Task: estimate the r2SCAN result for GdLuCu2Ge2 [P3m1].
Answer: Gd 5d orbital occupancy per atom 2.2, centroid of the occupied Gd 5d PDOS (EF = 0) -2.87 eV, Gd 4f orbital occupancy per atom 7.1, centroid of the occupied Gd 4f PDOS (EF = 0) -5.56 eV, Lu 5d orbital occupancy per atom 2.2 and centroid of the occupied Lu 5d PDOS (EF = 0) -3.34 eV

Task: estimate the SevenNet-0 (machine-learned potential) result for SrAg2Se2 [I4/mmm] (remark: without LO-TO splitting).
Answer: highest Γ-point phonon frequency 154 cm⁻¹

Task: estimate the r2SCAN result for Pd2InBi [Pbcm].
Answer: free-carrier plasma energy without interband screening 4.72 eV, lowest unscreened intraband plasma energy over electric-field directions 4.45 eV, lowest plasmon energy 9.08 eV, plasmonic quality factor −ε1/ε2 at 633 nm 0.91, solar absorptivity of the opaque material 28 % and visible transmittance T_vis at a film thickness of 10 nm 30 %

Task: estimate the r2SCAN+rVV10 result for a (013) slab of MgSb2 [Immm].
Answer: surface energy σ 0.52 J/m²

Task: estimate the r2SCAN+rVV10 result for Hg2CdF8 [P-1].
Answer: m*e (∥ layers) 2.7 mₑ, DOS effective mass md* of the conduction band 5.6 mₑ, NC (300 K) 3.3e+20 cm^-3, energy offset of the next same-spin conduction band 0.09 eV, effective mass of holes 6.4 mₑ and hole effective mass parallel to the layers 4.5 mₑ

Task: estimate the r2SCAN+U result for HgCr2(P2O7)2 [P-1].
Answer: ΔE_hull 0.0 meV atom⁻¹, calculated density 4.30 g/cm3 and SOC-corrected formation energy -2.303 eV per atom

Task: estimate the Boltzmann equation in PET-MAD, on a structure that the potential relaxed and DFT didn't result for ZnPt3O6 [Cmmm] (temperature: 300).
Answer: average κL at room temperature (MLIP, BTE) 23.46 W m-1 K-1, lattice thermal conductivity along the most conductive direction at room temperature from the Boltzmann transport equation with a machine-learned potential 32.06 W m-1 K-1, smallest eigenvalue of κ_lat (ML potential, phonon BTE, T = 300 K) 16.43 W m-1 K-1, highest-to-lowest directional ratio of lattice thermal conductivity κl at room temperature obtained by solving the BTE with a machine learning potential (MLP) 1.95, MLIP-BTE average κ_lat at room temperature with no isotope scattering 23.90 W m-1 K-1 and mean relative phonon linewidth at room temperature (BTE, machine-learning potential) 1.30 %

Q: What does r2SCAN+rVV10 give for BaIn2PaCl8 [Pmmm]?
A: The ΔE_hull is 49 meV atom⁻¹, the cohesive energy (E_coh) is 4.07 eV per atom, the calculated density is 4.06 g/cm3 and the SOC-corrected formation energy is -1.989 eV per atom.

Task: estimate the r2SCAN result for Cu/CdSe(10-10).
Answer: specific interfacial energy 1.00 J/m²

Q: What does HSE06 give for Ca on the Y site paired with Al on the Y site in cubic Y2O3 [Ia-3]?
A: The net spin magnetic moment ms at defect charge 0 is 1 μ_B and the net spin magnetic moment ms at defect charge -1 is 0 μ_B.

Task: estimate the r2SCAN+rVV10 result for C4H14Ga2N2Se5 [C2/c].
Answer: electron band mass 0.69 mₑ

Task: estimate the r2SCAN result for Ti4WIr3 [I4/mmm].
Answer: Drude plasma energy ħΩ_p 3.93 eV, rms band velocity at the Fermi level 4.15 ×10⁵ m/s, interconnect figure of merit ρλ 13.9 ×10⁻¹⁶ Ω m², minimum plasma frequency 2.94 eV, max. plasma freq. 4.34 eV and product of resistivity and electron mean free path along the most favourable axis 11.3 ×10⁻¹⁶ Ω m²

Q: What does HSEsol give for tetragonal SrC2?
A: The computed minimum direct band gap is 3.66 eV.

Task: estimate the r2SCAN result for CoIr5Al6 [Cmmm].
Answer: 3d-projected local density of states at the Fermi level per eV per cobalt atom 0.29, 5d-projected local density of states at the Fermi level per eV per iridium atom 0.18 and 3p-projected local density of states at the Fermi level per eV per aluminum atom 0.087

Task: estimate the r2SCAN+rVV10 shifted to the HSE06 gap result for Ba2Ca2Bi3 [C2/m].
Answer: computed absorption onset energy minus bandgap 0.26 eV, threshold energy for direct absorption of 10 per micrometer 1.67 eV, absorption coefficient at 589 nm from direct transitions 16 per μm and ideal PCE at 0.5 μm absorber thickness (direct transitions only) 23.1 %

Q: What does r2SCAN+rVV10 with HSE06 band edges give for interstitial Se in SbAsSe3 [Pnma] (defect formation energy minimized over growth conditions)?
A: The energy of formation for net charge +2 with the electron chemical potential at the VBM is 0.49 eV, the energy of formation for net charge +1 with the electron chemical potential at the VBM is 1.22 eV, the energy of formation for net charge 0 with the electron chemical potential at the VBM is 1.66 eV, the energy of formation for net charge -1 with the electron chemical potential at the VBM is 2.78 eV and the energy of formation for net charge -2 with the electron chemical potential at the VBM is 3.42 eV.

Q: What does HSE06 give for Mg3AsN [R-3c]?
A: The computed bandgap is 2.28 eV.

Task: estimate the r2SCAN+rVV10 result for C13H9ClFNO [Cc].
Answer: electron effective mass me* at 7° from a 5.7 mₑ, electron effective mass along a direction 7° from the reciprocal axis c* 7.4 mₑ and me*[010] 8.3 mₑ

Task: estimate the r2SCAN+rVV10 result for a FePt(001)/BeTe(110) junction.
Answer: minimum distance across the interface d_min 2.30 Å and interface dipole potential step ΔV 0.0758 eV

Q: What does r2SCAN give for HfTiGe [P-62m]?
A: The mean Bader atomic volume of hafnium is 16.7 Å³, the mean Bader atomic volume of titanium is 12.3 Å³ and the mean Bader atomic volume of germanium is 23.9 Å³.

Task: estimate the PBEsol result for TaNbRuCu [P2/m].
Answer: frequency of the lowest Γ-point optical mode (negative values denote imaginary frequencies) 98.43 cm⁻¹

Task: estimate the r2SCAN result for Ca4Ni2RuC5 [C2/m].
Answer: mean Bader atomic volume of calcium 13.9 Å³, mean Bader atomic volume of nickel 18.1 Å³, mean Bader atomic volume of ruthenium 25.7 Å³ and mean Bader atomic volume of carbon 15.0 Å³

Q: What does r2SCAN+rVV10 give for ordered W0.25Mo0.75TeS [P-6m2]?
A: The interband ε2 at 0.5 eV is 0.06, the interband ε2 at 0.75 eV is 0.15, the interband ε2 at 1 eV is 0.39, the interband ε2 at 1.25 eV is 4.9, the interband ε2 at 1.5 eV is 6.6 and the interband ε2 at 2 eV is 13.

Task: estimate the r2SCAN result for MgCuAg2 [I-4m2].
Answer: E_f -0.05 eV per atom

Task: estimate the r2SCAN+rVV10 result for KScH2As2O8 [C2/c].
Answer: cell volume per atom 13.5 Å^3/atom
When it is measured, the volume is 13.69 Å³/atom (293 K, diffraction).

Q: What does r2SCAN+rVV10 give for 4H-GaAs?
A: The Wulff-averaged surface energy is 0.87 J/m² and the ECS flatness is 1.
In experiments on GaAs (zinc-blende, F-43m), the surface energy is 0.86 J/m² ((110) face).

Q: What does r2SCAN give for MgInGe [P-62m]?
A: The Mg-site Vzz is 0.54 ×10²¹ V/m², the electric field gradient asymmetry η at the magnesium nucleus is 0.41, the absolute value of eQV_zz/h at the magnesium nucleus is 2.59 MHz, the highest pure quadrupole resonance frequency of magnesium is 0.753 MHz, the In-site Vzz is -2.64 ×10²¹ V/m² and the electric field gradient asymmetry η at the indium nucleus is 0.89.

Task: estimate the PET-OMAD-S (machine-learned potential) result for W3NbSi8 [P4/mmm].
Answer: cell volume per atom 13.6 Å^3/atom

Q: What does r2SCAN give for Pd9ZnAl2 [P4/mmm]?
A: The CIE L* is 85, the a* (CIELAB colour) is -3, the yellowness (b*) is 3 and the chroma (C*ab) is 5.

Q: What does r2SCAN+rVV10 shifted to the HSE06 gap give for RaPuBr6 [R-3]?
A: The ordinary index no at 589 nm (E ⊥ c) is 2.10 and the c-axis refractive index at 589 nm is 2.26.

Q: What does r2SCAN give for LaPd2In2 [P21/m]?
A: The Drude plasma energy ħΩ_p is 3.73 eV, the rms band velocity at the Fermi level is 4.90 ×10⁵ m/s, the interconnect figure of merit ρλ is 18.3 ×10⁻¹⁶ Ω m², the minimum plasma frequency is 2.80 eV, the max. plasma freq. is 4.44 eV and the product of resistivity and electron mean free path along the most favourable axis is 13.0 ×10⁻¹⁶ Ω m².

Task: estimate the r2SCAN result for Zr2Cu7 [C2/m].
Answer: cell volume per atom 13.8 Å^3/atom